First-principles data

HSE06 hybrid DFT gives Te<sub>3</sub>Cl<sub>2</sub> (P2<sub>1</sub>/c) a theoretical band gap of 1.9 eV. In experiments on it, the band gap is 1.52 eV.
r2SCAN meta-GGA gives a (001)-oriented surface of scottyite (BaCu<sub>2</sub>Si<sub>2</sub>O<sub>7</sub>) (terminated by 2 O, with 2 Cu beneath) an outer atoms move out from slab middle (O) of 0.06 Å.
r2SCAN + SOC gives TiV<sub>5</sub>Mn<sub>4</sub> (P4/mmm) an orbital moments (spins along c, Ti) of -0.005 μB.
r2SCAN meta-GGA gives Y<sub>4</sub>Ga<sub>12</sub>Al (Im-3m) an interband ε2 (0.5 eV) of 111, an interband ε2 (0.75 eV) of 60, an interband ε2 (1 eV) of 55, an interband ε2 (1.25 eV) of 54, an interband ε2 (1.5 eV) of 49 and an interband ε2 (2 eV) of 31.
r2SCAN meta-GGA gives Ag<sub>2</sub>HgTcF<sub>8</sub> (P2/m) a sizes of spin moments (with spin-orbit coupling, Tc) of 1.72 μB.
r2SCAN meta-GGA predicts that AgNbO<sub>3</sub> (R3c) has an electron mass (in the ab plane) of 1.6 m_e and an electron mass (along c) of 0.97 m_e.
PET-MAD-S 1.6 (machine-learned potential) gives Ti<sub>4</sub>Ta<sub>4</sub>CrMo (P-1) ((001) in-plane biaxial strain of -1.2%) a lowest optical phonon at the zone centre (negative if imaginary) of 83.60 cm⁻¹.
r2SCAN meta-GGA gives Sr<sub>4</sub>BiO<sub>7</sub> (P2<sub>1</sub>) (temperature: 300 K) a cubic forces at classical thermal displacements percent of harmonic of 17, a four phonon percent of heat carrying phonons scattering of 9 and a tunnelling percent of conductivity of 30.
r2SCAN with HSE06 band edges predicts that an YCu<sub>5</sub>/AlGaN<sub>2</sub>(0001) Schottky junction (remark: this method failed its lab check) has an electron barrier of 1.76 eV and a hole barrier of 2.43 eV.
r2SCAN+rVV10 gives BiSb<sub>3</sub>S<sub>6</sub> (P2<sub>1</sub>/m) a net moment of 0.0 μB per atom.
r2SCAN meta-GGA gives amorphous Ni<sub>0.61</sub>Pt<sub>0.22</sub>B<sub>0.17</sub> (remark: a learned potential made the glass; this method failed its lab check) a total thermal conductivity at 300 K of 8.93 W/(m K), an electronic thermal conductivity at 300 K of 8.33 W/(m K) and a vibrational thermal conductivity at 300 K of 0.60 W/(m K).
r2SCAN+rVV10 predicts that K<sub>5</sub>AuP<sub>2</sub> (P6<sub>3</sub>/mmc) has an electrons per atom (filled shells, K 3p) of 6.0, a band centre from the valence band top (filled shells, K 3p) of -14.96 eV, an electrons per atom (filled shells, Au 5d) of 9.7, a band centre from the valence band top (filled shells, Au 5d) of -4.12 eV, an electrons per atom (filled shells, P 3p) of 4.6 and a band centre from the valence band top (filled shells, P 3p) of -1.12 eV.
r2SCAN meta-GGA gives SrTiNbIr<sub>2</sub> (I-4m2) a plasma frequency of 2.89 eV, a rms Fermi velocity of 3.33 ×10⁵ m/s, a resistivity times mean free path of 20.3 ×10⁻¹⁶ Ω m², a lowest plasma frequency of 2.83 eV, a highest plasma frequency of 3.01 eV and a resistivity times mean free path along best axis of 17.4 ×10⁻¹⁶ Ω m².
r2SCAN+rVV10 predicts that amorphous hafnium yttrium oxynitride (Y/(Hf+Y) = 0.33, N/(N+O) = 0.22) (remark: a learned potential made the glass) has a harmonic heat capacity (500 K) of 0.341 J/(g K) and a harmonic heat capacity (600 K) of 0.352 J/(g K).
rev-vdW-DF2 predicts that Bi<sub>2</sub>Be<sub>3</sub>Cl<sub>12</sub> (Amm2) has a density of 3.14 g/cm³ and an energy above competing phases of 41 meV/atom.
r2SCAN meta-GGA gives Fe<sub>3</sub>Pd<sub>2</sub>Pt (Cmmm) a plasma frequency of 6.28 eV, a rms Fermi velocity of 5.87 ×10⁵ m/s, a resistivity times mean free path of 9.06 ×10⁻¹⁶ Ω m², a lowest plasma frequency of 6.05 eV, a highest plasma frequency of 6.61 eV and a resistivity times mean free path along best axis of 8.96 ×10⁻¹⁶ Ω m².